crystal & symmetry & case & theory & remark & result & experiment \\
\hline
C14 Zn2Ti & - & - & r²SCAN & - & lattice constant a 5.023 Å; lattice constant c 8.103 Å & a = 5.074, c = 8.227 Å (hexagonal) \\
Cu8Ge & I4/mmm, #139 & - & r²SCAN & - & lattice constant a 7.653 Å; lattice constant c 3.638 Å; density 9.056 g/cm³; mean distance to the nearest neighbour 2.533 Å; mean distance from Cu to its 12 nearest neighbours 2.557 Å & - \\
Ti2MgO4 & I4_1/amd, #141 & Cu_Mg, site fraction 1/4 & r²SCAN & doubtful: the cells may differ in a second way, such as a distortion that only some of them made, so their differences needn't come from the stated change & lattice constant a 5.958 Å; lattice constant c 8.470 Å; mean distance from the doped site to its 4 nearest neighbours 2.012 Å; change in volume per atom -0.486 % & - \\
rutile ZnF2 & P4_2/mnm, #136 & - & GGA-PBEsol & - & lattice constant a 4.720 Å; lattice constant c 3.130 Å & a = 4.72, c = 3.14 Å (rutile) \\
CuSiF6 & P-31c, #163 & - & r²SCAN & - & lattice constant a 4.701 Å; lattice constant c 8.762 Å; density 4.073 g/cm³; mean distance to the nearest neighbour 1.737 Å & - \\
InGaPSb & Pmm2 & -1.5% uniaxial strain along [100] & HSE06 & - & lattice constant a 4.163 Å; lattice constant b 4.253 Å; lattice constant c 12.15 Å; density 5.206 g/cm³; mean distance to the nearest neighbour 2.559 Å; shortest distance from Sb to its first shell of neighbours 2.626 Å & - \\
Cd5S3Te2 & Imm2 & - & HSE06 & - & lattice constant a 4.347 Å; lattice constant b 21.88 Å; lattice constant c 6.104 Å; density 5.226 g/cm³; mean distance to the nearest neighbour 2.604 Å; shortest distance between two atoms 2.539 Å & - \\
In4Ti7 & R-3m, #166 & -0.5% strain applied along the [0001] axis & GGA-PBEsol & - & lattice constant a 5.650 Å; lattice constant c 22.14 Å; density 6.466 g/cm³; mean distance to the nearest neighbour 2.775 Å; shortest distance from Ti to its first shell of neighbours 2.659 Å; longest distance from Ti to its first shell of neighbours 3.018 Å & - \\
In4Ba5Te4S7 & Imm2, #44 & - & GGA-PBE & - & lattice constant a 4.422 Å; lattice constant b 39.708 Å; lattice constant c 7.468 Å & a = 4.376, b = 39.11, c = 7.345 Å (293 K, diffraction, on the paper's own axes) \\
CoRhMo2 & Pmmm, #47 & - & r²SCAN & - & lattice constant a 2.685 Å; lattice constant b 3.791 Å; lattice constant c 5.356 Å; density 10.77 g/cm³; mean distance to the nearest neighbour 2.616 Å; shortest distance from Co to its first shell of neighbours 2.654 Å & - \\
Y4FeRuCo2 & Pm & -0.75% biaxial strain in the (010) plane & GGA-PBEsol & - & lattice constant a 5.389 Å; lattice constant b 3.916 Å; lattice constant c 7.917 Å; density 6.539 g/cm³; mean distance to the nearest neighbour 2.537 Å; shortest distance from Fe to its first shell of neighbours 2.208 Å & - \\
Si6C & R3m & Al substituting for C (site 1 of 2), 1 in 8 & r²SCAN & - & lattice constant a 3.673 Å; lattice constant c 63.63 Å; mean distance from the doped site to its 4 nearest neighbours 2.411 Å; change in volume per atom 2.288 % & - \\
PbFCl-type SrClF & - & - & HSE06 & - & lattice constant a 4.139 Å; lattice constant c 7.008 Å & a = 4.126, c = 6.958 Å \\
Pt3Au2 & P-3m1 & - & r²SCAN & - & lattice constant a 2.794 Å; lattice constant c 11.93 Å & - \\
pyrite-type PbO2 & Pa-3, #205 & Te_Pb, site fraction 1/8 & r²SCAN & - & lattice constant a 5.386 Å; mean distance from the doped site to its 6 nearest neighbours 1.964 Å; change in volume per atom 0.987 % & - \\
chalcopyrite GaAgS2 & - & +0.8% equibiaxial strain in (110) & HSE06 & - & lattice constant a 5.768 Å; lattice constant c 10.54 Å; density 4.580 g/cm³; mean distance to the nearest neighbour 2.362 Å; shortest distance from S to its first shell of neighbours 2.293 Å; longest distance from S to its first shell of neighbours 2.582 Å & unstrained GaAgS2 (chalcopyrite, I-42d): a = 5.763, c = 10.313 Å (single crystal, 298 K, single-crystal x-ray diffraction), density 4.72 g/cm³ (X-ray) \\
LiRbGeF6 & P312, #149 & - & r²SCAN & - & lattice constant a 5.132 Å; lattice constant c 6.080 Å; density 3.341 g/cm³; mean distance to the nearest neighbour 1.940 Å; shortest distance from Li to its first shell of neighbours 2.030 Å; longest distance from Li to its first shell of neighbours 2.030 Å & - \\
PtSrTeO6 & P312, #149 & -3% equibiaxial strain in (0001) & r²SCAN & - & lattice constant a 5.075 Å; lattice constant c 5.584 Å; density 6.751 g/cm³; mean distance to the nearest neighbour 2.000 Å; shortest distance from O to its first shell of neighbours 1.929 Å; longest distance from O to its first shell of neighbours 1.994 Å & - \\
Fe2CoO4 & Imma, #74 & - & r2SCAN0 & - & lattice constant a 5.915 Å; lattice constant b 5.869 Å; lattice constant c 8.375 Å & - \\
TiSiO4 & Cmmm, #65 & P = 5 GPa & r²SCAN & - & lattice constant a 6.179 Å; lattice constant b 6.244 Å; lattice constant c 2.777 Å; density 4.338 g/cm³; mean distance to the nearest neighbour 1.809 Å; shortest distance from Si to its first shell of neighbours 1.784 Å & - \\
IrRuMoO6 & P3m1, #156 & -1% equibiaxial strain in (0001) & r²SCAN & - & lattice constant a 3.446 Å; lattice constant c 8.377 Å; density 9.354 g/cm³; mean distance to the nearest neighbour 2.079 Å; shortest distance from O to its first shell of neighbours 2.043 Å; longest distance from O to its first shell of neighbours 2.441 Å & - \\
RuK2F6 & P-3m1, #164 & - & r²SCAN & - & lattice constant a 5.731 Å; lattice constant c 4.584 Å; density 3.736 g/cm³; mean distance to the nearest neighbour 2.119 Å & - \\
ZrHf2N & Immm, #71 & - & r²SCAN & - & lattice constant a 3.240 Å; lattice constant b 4.609 Å; lattice constant c 9.466 Å; density 10.86 g/cm³; mean distance to the nearest neighbour 2.237 Å & - \\
Pt2Ta & Immm, #71 & P = 12 GPa & r²SCAN & - & lattice constant a 2.788 Å; lattice constant b 3.884 Å; lattice constant c 8.411 Å; density 20.82 g/cm³; mean distance to the nearest neighbour 2.760 Å; shortest distance from Ta to its first shell of neighbours 2.760 Å & - \\
CClN & I4mm, #107 & - & HSE06+D3 & - & lattice constant a 5.119 Å; lattice constant c 5.654 Å; density 1.378 g/cm³; mean distance to the nearest neighbour 1.306 Å; shortest distance from C to its first shell of neighbours 1.157 Å; longest distance from C to its first shell of neighbours 1.157 Å & - \\
USi3 & Pm-3m & - & HSEsol & - & lattice constant a 3.990 Å & a = 4.035 Å (Cu3Au type) \\
AlTa4C3 MAX phase & - & Ag_Al, 16.7% Ag-doped & r²SCAN & - & lattice constant a 3.123 Å; lattice constant c 24.28 Å; mean distance from the doped site to its 12 nearest neighbours 3.021 Å; change in volume per atom 0.327 % & - \\
orthorhombic ZnAs & - & - & r²SCAN & - & lattice constant a 5.674 Å; lattice constant b 7.244 Å; lattice constant c 7.559 Å; density 5.998 g/cm³; mean distance to the nearest neighbour 2.447 Å; shortest distance from As to its first shell of neighbours 2.426 Å & a = 5.677, b = 7.28, c = 7.559 Å (X-ray diffraction, on the paper's own axes) \\
InAlGa6SrBa & Imm2, #44 & +1% equibiaxial strain in (010) & r²SCAN & - & lattice constant a 6.524 Å; lattice constant b 6.409 Å; lattice constant c 22.16 Å; density 5.628 g/cm³; mean distance to the nearest neighbour 2.813 Å; shortest distance from In to its first shell of neighbours 2.696 Å & - \\
tetragonal Mn2Sb & P4/nmm, #129 & - & vdW-DF2 & - & lattice constant a 4.059 Å; lattice constant c 6.724 Å & a = 4.077, c = 6.543 Å (tetragonal Cu2Sb-type, powder, 300 K, XRD Rietveld refinement) \\
cubic AlN & F-43m, #216 & P = 16 GPa & r²SCAN & - & lattice constant a 4.272 Å; density 3.493 g/cm³; mean distance to the nearest neighbour 1.850 Å; shortest distance from N to its first shell of neighbours 1.850 Å; longest distance from N to its first shell of neighbours 1.850 Å; change in volume -6.413 % & AlN (hexagonal, P63mc) at ambient pressure: density 3.28 g/cm³; AlN (zincblende, F-43m) at ambient pressure: a = 4.38 Å \\
AlLuY2O & P4/mmm, #123 & P = 10 GPa & r²SCAN & - & lattice constant a 4.590 Å; lattice constant c 4.432 Å; density 7.037 g/cm³; mean distance to the nearest neighbour 2.443 Å; shortest distance from Lu to its first shell of neighbours 2.216 Å; longest distance from Lu to its first shell of neighbours 2.216 Å & - \\